layered RhLiO2, -1% (0001) biaxial strain | PBEsol | calculated min. direct gap 1.398 eV
BiSmBa2O6 in C2/m | PBE (remark: 4f levels left out) | calculated E_gap 1.81 eV
KTaO3 in Pm-3m | PBEsol | average ε∞ 5.552 | isotropically averaged refractive index n(λ → ∞) 2.356 | optical birefringence (extraordinary minus ordinary) 0.000 [measured: electronic permittivity = 4.592, refractive index = 2.24 (cubic perovskite, at 633 nm, 298 K)]
Cr3MnNaS6 in C2 | HSE06 | formation enthalpy -1.13 eV atom⁻¹
calcium thioaluminate (CaAl2S4) in I-4, compare: structure | RPBE | GGA-RPBE energy gap 3.91 eV [measured: CaAl2S4 (Fddd): band gap = 4.63 eV (single crystal, 300 K, optical energy gap)]
VCs2AsO5 in Pma2 | derived from G₀W₀@HSE06 | band gap increase from HSE06 to G0W0 1.55 eV
InCa3N in Pm-3m | PBEsol | formation enthalpy -0.71 eV atom⁻¹
TiH in Cccm | r2SCAN (remark: the magnetic order is undecided) | largest site-resolved magnetic moment 0.14 Bohr magnetons | volume magnetization μ0M 0.08 T | absolute DOS spin polarization at EF 11 % | energetic preference for ferromagnetism over the lowest-lying alternative ordering 1 meV per magnetic atom
AgLi3Cl4 in Pm-3m | PBEsol | polycrystalline transverse sound velocity 2.327 km s⁻¹ | Debye temperature (elastic) 296.0 K
Be4YKN4 in P4/nbm | r2SCAN+rVV10 | calculated density 3.15 g/cc | energy relative to the most stable decomposition products 7 meV atom⁻¹ | crystal binding energy relative to isolated atoms 5.25 eV atom⁻¹
TmHg4Tl3 in Im-3m | r2SCAN | mean atomic volume 26.0 Å3/atom
BAlN2 in P-4m2 | PBEsol | calculated E_gap 2.95 eV